Computed values

In experiments on CsCdCl3 (P63/mmc), the optical gap is 4.75 eV (optical absorption). Within PBE0, cubic CsCdCl3 is found to have a calculated band-gap energy of 3.51 eV.
LaBiOSe2 (space group P-3m1) was studied in HSE, where its calculated band-gap energy equals 1.82 eV.